{"formula": "PbGePBr", "sg": "No. 31", "case": "atomically thin sheet, number of layers: 2", "xc": "rev-vdW-DF2", "energy of cleavage [J/m2]": 0.33}
{"formula": "caesium tetraiodocadmate", "sg": "No. 122", "experiment": "Cs2CdI4 (P21/m): volume 48.51 Å³/atom (diffraction)", "xc": "r²SCAN+rVV10", "cell volume per atom [A^3/atom]": 52.6}
{"formula": "Li4OBr2", "sg": "No. 174", "xc": "r²SCAN+rVV10", "lithium-7 quadrupolar coupling [MHz]": 0.701}
{"formula": "fluorite-type lanthanum dihydride", "sg": "No. 225", "case": "-1.5% equibiaxial strain in (001)", "experiment": "unstrained LaH2 (fcc, Fm-3m): density 5.14 g/cm³", "xc": "DFT (PBEsol)", "density [g/cc]": 5.413, "mean distance to the closest neighbouring atom [Å]": 2.413, "distance from hydrogen to the closest atom in its first coordination shell [Å]": 2.413, "first-shell H bond distance (max.) [Å]": 2.413, "(001) out-of-plane strain [%]": 1.743}
{"formula": "GaNb3Ti4", "sg": "No. 166", "xc": "DFT (PBE)", "net magnetization [μB per atom]": 0.00}
{"formula": "Th2TeI2", "sg": "No. 166", "xc": "DFT (PBE)", "density [g/cc]": 7.61, "decomposition energy (negative if stable) [meV per atom]": 43, "atomisation energy per atom [eV per atom]": 4.56, "total density of states (TDOS) at E_F [per eV per atom]": 0.73}
{"formula": "actinium(III) iodide", "sg": "No. 176", "xc": "r²SCAN+rVV10", "density [g/cc]": 6.01, "decomposition energy (negative if stable) [meV per atom]": -306}
{"formula": "PdLaAs", "sg": "No. 194", "xc": "r2SCAN meta-GGA", "ratio of the DOS at E_F to the average DOS on the emptier side": 0.36, "emptier-side mean DOS ⟨N(E)⟩ [per eV per atom]": 0.32}
{"formula": "ThGeS", "sg": "No. 139", "xc": "r²SCAN+rVV10", "formation enthalpy [eV per atom]": -1.61}
{"formula": "Sn6TiBa7O21", "sg": "No. 148", "xc": "HSE06 hybrid DFT", "cell volume per atom [A^3/atom]": 13.8}
{"formula": "Cu2CsICl2", "sg": "No. 11", "xc": "r²SCAN+rVV10", "density [g/cc]": 4.61, "decomposition energy (negative if stable) [meV per atom]": -5, "atomisation energy per atom [eV per atom]": 3.27}
{"formula": "BiPdLa", "sg": "No. 186", "xc": "r2SCAN meta-GGA", "net magnetization [μB per atom]": 0.00}
{"formula": "KScSnO4", "sg": "Pm", "xc": "r2SCAN meta-GGA", "cell volume per atom [A^3/atom]": 15.8}
{"formula": "RbCs3OBr2", "sg": "No. 71", "xc": "r²SCAN+rVV10", "formation enthalpy [eV per atom]": -1.66}
{"formula": "sphalerite zinc monoselenide", "case": "+2% biaxial strain in (001), no Poisson relaxation", "experiment": "unstrained ZnSe (F-43m): band gap 2.7 eV (bulk)", "xc": "HSE06@PBE", "calculated E_g^dir [eV]": 2.149}
{"formula": "IrLiSe2", "sg": "No. 164", "xc": "r²SCAN+rVV10", "calculated lowest direct bandgap [eV]": 1.16}
{"formula": "cubic perovskite RhSrO3", "case": "double counting: following, kelvin: 600", "xc": "PBEsol+DMFT at 600 K", "magnetic-ion contribution to the states at the poorer edge of the DMFT gap (0 if there is no gap or a wide band sets it) [%]": 0.0}
{"formula": "CoSnB2O6", "sg": "No. 148", "xc": "r²SCAN+U", "density [g/cc]": 5.08, "decomposition energy (negative if stable) [meV per atom]": -5}
{"formula": "Cu3Pt2", "sg": "No. 164", "xc": "r2SCAN meta-GGA", "formation enthalpy [eV per atom]": 0.09}
{"formula": "ScIrSi", "sg": "Pnma", "xc": "r2SCAN meta-GGA", "formation enthalpy [eV per atom]": -1.23}
{"formula": "NaTl2BiF6", "sg": "R-3", "xc": "r²SCAN+rVV10", "calculated lowest direct bandgap [eV]": 4.39}
{"formula": "ZnAu2Ti", "sg": "No. 123", "case": "spin polarisation off", "xc": "r2SCAN meta-GGA", "cell volume per atom [A^3/atom]": 16.5}
{"formula": "CrRbSb", "sg": "No. 129", "xc": "r²SCAN+rVV10", "formation enthalpy [eV per atom]": -0.29}
{"formula": "SnTiC2", "sg": "No. 115", "xc": "PET-MAD-S 1.6 (machine-learned potential)", "formation enthalpy [eV per atom]": 0.23}
{"formula": "ZnPb2Se2Te", "sg": "No. 139", "xc": "DFT (PBEsol)", "wavenumber of the lowest-lying optical phonon at the Brillouin zone centre (negative if imaginary) [cm⁻¹]": -63.58}
{"formula": "Cs4PtI2", "sg": "Imma", "xc": "DFT (PBE)", "density [g/cc]": 3.48, "atomisation energy per atom [eV per atom]": 2.45}
{"formula": "GaRuMn2", "sg": "No. 216", "experiment": "GaRuMn2 (C1b, F-43m): saturation magnetisation 0.093 T (film on MgO)", "xc": "r2SCAN meta-GGA", "maximum local magnetic moment [μB]": 3.69, "magnetic polarization J [T]": 0.00, "unsigned degree of spin polarisation at E_F [%]": 0.0, "min(E_non-FM) − E_FM [meV per magnetic atom]": -166}
{"formula": "TaTiScO6", "sg": "No. 7", "xc": "HSE06 hybrid DFT", "calculated band gap [eV]": 4.80}
{"formula": "BeOsCo", "sg": "No. 74", "xc": "r2SCAN meta-GGA", "bulk elastic modulus [GPa]": 306}
{"formula": "CaBr2", "sg": "P-3m1", "xc": "DFT (PBE)", "net magnetization [μB per atom]": 0.00}
{"formula": "Hf4Sc3MgN8", "sg": "No. 166", "xc": "r2SCAN meta-GGA", "transparency bandwidth above the lowest plasmon energy [eV]": 0.91, "width of the energy window where the principal components of Re ε differ in sign [eV]": 0.00, "C*": 67, "CIE L*": 59, "a* (redness/greenness)": 53, "b* color value (+ yellow, − blue)": 40}
{"formula": "zinc-blende BP", "sg": "F-43m", "case": "at 5 GPa", "experiment": "BP (F-43m) at ambient pressure: a = 4.538 Å; BP (sphalerite, F-43m) at ambient pressure: density 2.9 g/cm³ (low-temperature form)", "xc": "DFT (PBEsol)", "lattice parameter along the a axis [Å]": 4.479, "density [g/cc]": 3.090, "mean distance to the closest neighbouring atom [Å]": 1.939, "distance from boron to the closest atom in its first coordination shell [Å]": 1.939, "first-shell B bond distance (max.) [Å]": 1.939, "relative volume change [%]": -2.758}